Computed values

When orthorhombic Cu2BCl6 (Ibam) is calculated with r2SCAN+U+rVV10, the computed band gap is 0.0 eV. We ran GLLB-SC on tetragonal BeZnO2 (I-42d) (biaxially strained by +1.5% in the (100) plane) and found that its computed band gap is 4.9 eV. We ran DFT-LDA on trigonal HgAs2O6 (P-31m) and found that its computed band gap is 0.8 eV. When orthorhombic Rb2LiVO4 (Cmc21) is calculated with r2SCAN meta-GGA, the computed band gap is 4.4 eV. In the lab, it shows a band gap of 3.8 eV (orthorhombic Cmc21, powder, UV-vis-NIR diffuse reflectance). We ran HSE06 hybrid DFT on monoclinic PbCu2F6 (C2/m) and found that its computed band gap is 4.4 eV. We ran HSE06 hybrid DFT on tetragonal Cu2PtNiAl2 (P4mm) and found that its computed band gap is 0.0 eV. When trigonal CdPtF6 (P-31c) is calculated with HSE06 hybrid DFT, the computed band gap is 4.4 eV. We ran HSEsol+SOC on monoclinic Hf2Pt3S7Se3 (Cm) and found that its computed band gap is 1.2 eV.